First-principles data

SrPdBN in P4/nmm / r2SCAN meta-GGA / mean atomic volume 14.8 Å³/atom
Ba$_{3}$Sr$_{6}$Ir in Cmcm, no. 63 / r2SCAN meta-GGA / mean atomic volume 53.4 Å³/atom
ordered GeS$_{0.75}$Te$_{0.25}$ in R3m, no. 160 / DFT (PBEsol) / mean atomic volume 24.0 Å³/atom
K2NiF4-type Ca$_{2}$GeO$_{4}$, -1.5% biaxial strain in the (001) plane / r2SCAN meta-GGA / mean atomic volume 11.5 Å³/atom [measured: unstrained Ca2GeO4 (Pnma): volume 14.46 Å³/atom (295 K, diffraction)]
HfNb$_{2}$Al in P4/mmm, no. 123 / WC / mean atomic volume 18.0 Å³/atom
Au$_{5}$NiAs in P4/mmm, no. 123 / r2SCAN+rVV10 / mean atomic volume 17.4 Å³/atom
Th$_{3}$NH$_{5}$ in C2/c, no. 15 / r2SCAN meta-GGA / mean atomic volume 14.2 Å³/atom
C$_{13}$H$_{16}$N$_{4}$O$_{4}$S in P$\bar{1}$, no. 2 / r2SCAN+rVV10 / mean atomic volume 9.4 Å³/atom
CrFe$_{2}$Pt in P4/mmm, no. 123 / r2SCAN meta-GGA / mean atomic volume 13.2 Å³/atom
Ni$_{3}$AuSn$_{2}$ in P6/mmm, no. 191 / DFT-LDA / mean atomic volume 15.7 Å³/atom
AsSF in P2$_{1}$, no. 4 / HSE06+D3(BJ) / mean atomic volume 19.0 Å³/atom
CaPdP in Pmc2$_{1}$, no. 26 / r2SCAN meta-GGA / mean atomic volume 19.8 Å³/atom
Cs4NaAg3F12 in I4/mmm / r2SCAN meta-GGA / mean atomic volume 17.5 Å³/atom
Li$_{2}$RuGa$_{3}$ in R$\bar{3}$m, no. 166 / HSE06 hybrid DFT / mean atomic volume 16.1 Å³/atom
Ti$_{5}$Pd in P4/mmm, no. 123 / HSE06 hybrid DFT / mean atomic volume 16.7 Å³/atom
Ge$_{3}$Se$_{4}$O$_{2}$ in P1, no. 1 / HSE06 hybrid DFT / mean atomic volume 23.5 Å³/atom
Pt3Mn4 in R3, at 20 GPa / MACE-MPA-0 (machine-learned potential) (remark: not the ground state) / mean atomic volume 12.7 Å³/atom
Be$_{2}$InSi$_{2}$N$_{5}$ in R$\bar{3}$m, no. 166 / r2SCAN meta-GGA / mean atomic volume 9.4 Å³/atom
Ba3Cu6SiGe2 in C2/m, C2/m order with 56% unlike pairs / PET-OMAD-S (machine-learned potential) / mean atomic volume 21.2 Å³/atom
ordered PbZr$_{0.75}$Ti$_{0.25}$O$_{3}$ in I4mm, no. 107 / r2SCAN meta-GGA / mean atomic volume 14.2 Å³/atom
Lu$_{3}$Cr$_{2}$Si$_{3}$ in Cmcm, no. 63 / r2SCAN meta-GGA / mean atomic volume 18.8 Å³/atom
LaMgPd$_{4}$Sn$_{2}$ in R$\bar{3}$m, no. 166 / r2SCAN meta-GGA / mean atomic volume 19.6 Å³/atom
Sc2RhPt in P4/mmm / r2SCAN meta-GGA / mean atomic volume 17.1 Å³/atom
V$_{0.75}$Ti$_{0.25}$O$_{2}$ in C2/m, no. 12, random alloy / r2SCAN+U / mean atomic volume 11.6 Å³/atom
Cs$_{2}$RbSiF$_{7}$ in Cmmm, no. 65 / r2SCAN meta-GGA / mean atomic volume 18.2 Å³/atom
IrIn2 in Fddd, +3% biaxial strain in the (001) plane / optB88-vdW / mean atomic volume 21.5 Å³/atom
CaSnO$_{2}$S in P4mm, no. 99 / DFT (PBEsol) / mean atomic volume 16.9 Å³/atom
Mn$_{2}$Ge in P6$_{3}$/mmc, no. 194 / MACE-MPA-0 (machine-learned potential) / mean atomic volume 13.0 Å³/atom
HfMo$_{8}$Al in C2/m, no. 12 / r2SCAN meta-GGA / mean atomic volume 16.0 Å³/atom
Ba4Ge3O10 in I4/mmm / r2SCAN meta-GGA / mean atomic volume 13.2 Å³/atom
GaICl6 in P21 / r2SCAN+rVV10 / mean atomic volume 28.4 Å³/atom
ordered Cs$_{0.5}$Rb$_{0.5}$N$_{3}$ in I422, no. 97 / r2SCAN meta-GGA / mean atomic volume 20.4 Å³/atom